| Crystal | Space group | System | Functional | Computed energy band gap [eV] | experiment |
|---|---|---|---|---|---|
| C12H12Cl4N2O4 | C2/c | - | HSE06 | 5.00 | - |
| ScNpMoO6 | #102 | - | HSE06 | 1.94 | - |
| LaSc3S6 | #11 | - | HSE06 | 1.45 | - |
| LaSb2O4Cl | #123 | - | HSE06 | 1.42 | - |
| Ba4SeSI2 | #10 | - | HSE06 | 0.00 | - |
| VPd7Ge2 | #139 | - | PBEsol+DMFT | 0.00 | - |
| CoAsTe | #31 | lattice parameters set to IrAsTe values | PBEsol+DMFT | 0.00 | - |
| Cu2CdSiS2Se2 | Fmm2 | at 2 GPa | DSH | 2.46 | - |
| NiAu2Zn2 | #12 | - | r2SCAN | 0.00 | - |
| Zr12Sn3RuO32 | #160 | - | r2SCAN | 1.72 | - |
| NaLiGa2Te4 | I-4 | - | r2SCAN | 2.05 | - |
| AuZnAl4 | I41/amd | on the lattice of NiZnAl4 | HISS | 0.00 | - |
| C4H14CuK2N6O8 | P21/c | - | HSE06 | 4.26 | - |
| Pt5SSe4Te5 | #156 | - | LDA | 0.00 | - |
| CsAu | #221 | at 4 GPa | GW (G0W0@PBE) | 1.42 | CsAu (Pm-3m) at ambient pressure: band gap 2.5 eV |
| GaNbF6 | #148 | - | r2SCAN | 3.49 | - |